Simulation summary

Experimentally, Y (P63/mmc) has a volume of 33.01 Å³/atom (diffraction). According to SCAN, hcp Y (P63/mmc) has a volume of 33.2 Å³/atom. According to DFT-PBEsol, Sb2AlP3 (#119) has a lowest optical phonon at the zone centre (negative if imaginary) of -40.56 cm⁻¹. According to DFT-PBEsol, Na3Li5O4 (#215) has a mean electronic relative permittivity of 3.035, a long-wavelength refractive index (mean over directions) of 1.742 and a birefringence (extraordinary less ordinary index) of 0.000. According to DFT-r2SCAN, CdBeF4 (#88) has a formation energy of -3.00 eV/atom. According to PBE+D3(BJ), a 2D form of NbMoS4 (#8) (1 layer thick) has a cleavage energy of 0.59 J/m2. According to r²SCAN+rVV10, CsSnI2Cl (#26) has a theoretical band gap of 0.91 eV. According to DFT-HSE06, HfCu2P2 (#164) has a theoretical band gap of 0.00 eV. According to DFT-PBE, a ThAg2(10-10) slab (#191) has a surface energy of 1.19 J/m2.